First-principles data

crystal & symmetry & system & experimental value & method & remark & result \\
\hline
MnWO4 & P2/c & - & volume 11.58 Å³/atom (diffraction) & a learned potential, at 300 K with vibrations, on a structure that the potential relaxed and DFT didn't & - & volume at 300 K with vibrations by a learned potential 11.58 Å³ per atom \\
disodium selenide (Na$_2$Se) & Fm$\bar{3}$m, cubic & on the lattice of Na2S & - & DFT (r2SCAN) & doubtful & hole mass (harmonic mean over directions) 0.864 m_e \\
NiMnTe$_2$ & P$\bar{3}$m1, trigonal & double counting: fixed, kelvin: 600 & - & PBEsol+DMFT at 600 K with a fixed double counting & - & magnetic ions' share of the states at the poorer edge of the gap by DMFT, taken as 0 if there is no gap or a wide band sets it 0.0 % \\
BAlP$_2$ & R3m, rhombohedral & - & - & DFT-PBEsol & - & elastic constant C33 282.6 GPa; elastic constant C44 61.07 GPa; Poisson's ratio (Hill average) 0.227; Vickers hardness (empirical estimate) 10.90 GPa; longitudinal speed of sound in a polycrystal 8.835 km/s; transverse speed of sound in a polycrystal 5.250 km/s \\
CuMnP$_2$S$_6$ & C2, monoclinic & - & - & r2SCAN+rVV10 & - & formation energy -0.46 eV per atom \\
W4CoOs & I422 & - & - & DFT (r2SCAN) & - & density 18.08 g/cm³; energy above competing phases 222 meV/atom; cohesive energy 7.24 eV/atom; states at Fermi level 0.80 per eV per atom \\
behierite (tantalum orthoborate) & - & - & - & G0W0 from r2SCAN & - & least direct gap by G0W0 from r2SCAN 5.66 eV; excess of the least direct gap over the band gap by G0W0 from r2SCAN 0.04 eV \\
Ge$_2$CO$_2$ & I$\bar{4}$m2, tetragonal & freestanding sheet, 4 layers & - & PBE+D3(BJ) & - & cleavage energy 0.38 J/m² \\
ZrB$_6$ & Pm$\bar{3}$m, cubic & - & - & DFT-PBE & - & bulk modulus 179 GPa \\
NaLi2AsS4 & I-42m & element: Na & - & r2SCAN, harmonic & - & lowest optical phonon at Γ (negative if imaginary) by r2SCAN 82 cm⁻¹; highest phonon at Γ without the LO shift by r2SCAN 413 cm⁻¹; lowest phonon among the waves that double the cell (negative if imaginary) by r2SCAN 29 cm⁻¹; top of the phonon spectrum by r2SCAN 461 cm⁻¹ \\
silicon containing 10^16.9 Zn atoms/cm³ and 10^16 P atoms/cm³, heat-treated at 675 °C following growth in a 10^−2 bar hydrogen ambient at 1100 °C & - & - & - & VASP (PBEsol with hybrid band edges) & - & log10 of the holes per cm³ 16.61; supersaturation 0.0359 eV \\
0.5 µm of Al3GaAs3P, doped to 1e15 cm⁻³ & - & - & - & VASP (mBJ) & an upper limit & log10 of the tunnelling current at breakdown -20 A/cm² \\
Ta2W & Fmmm & (100) surface, 6.4 Å film & - & DFT-PBE & - & density of states within about 0.2 eV of the Fermi level 1.418 states/eV per atom \\
metallic silver (Ag) & - & - & - & DFT (LDA) & - & density of states within about 0.2 eV of the Fermi level 0.277 states/eV per atom; mean Fermi velocity 13.82 10⁵ m/s \\
AuIn2 & Fm-3m & +3% biaxial strain in the (111) plane & unstrained AuIn2 (Fm-3m): resistivity 8 μΩ cm (295 K, quoted from Jan et al.), resistivity 6.3 μΩ cm (273 K) & DFT (r2SCAN) & - & lowest optical phonon at the zone centre (negative if imaginary) 101.0 cm⁻¹; resistivity from phonons at 300 K (in the basal plane) 9.602 μΩ cm; resistivity from phonons at 300 K (along c) 9.631 μΩ cm; electron-phonon coupling constant λ 0.481; electrons' mean free path at 300 K 12.67 nm \\
Au$_2$GaBS$_4$ & I222, orthorhombic & - & - & DFT (r2SCAN) & - & formation energy -0.41 eV per atom \\
K$_2$AgAsCl$_6$ & Fm$\bar{3}$m, cubic & - & - & hybrid DFT (HSE06) & - & volume 27.7 Å³ per atom \\
CsNa4PbSb & R3m & - & - & DFT (r2SCAN) & - & magnetic moment 0.00 μB per atom \\
ScHCl$_2$ & P6$_3$/mmc, hexagonal & - & - & DFT (r2SCAN) & - & electronic permittivity by r2SCAN 4.40 \\
W7Mo & P-4m2 & - & - & DFT-PBE & - & computed band gap 0.00 eV \\
YMgPt$_4$B$_4$ & C2, monoclinic & - & - & DFT (r2SCAN) & - & density 11.08 g/cm³; cohesive energy 5.95 eV/atom; states at Fermi level 0.31 per eV per atom \\
magnesium germanium diarsenide (MgGeAs$_2$) & I$\bar{4}$2d, tetragonal & - & - & hybrid DFT (HSE06) & - & computed least direct gap 1.51 eV \\
YBO3 & R-3c & - & - & DFT (r2SCAN) & - & density 4.13 g/cm³; cohesive energy 7.11 eV/atom \\
KBr$_2$Cl & C2/m, monoclinic & - & - & r2SCAN+rVV10 & - & lowest optical vibration at Γ 26 cm⁻¹; highest vibration at Γ, with the longitudinal shift 249 cm⁻¹ \\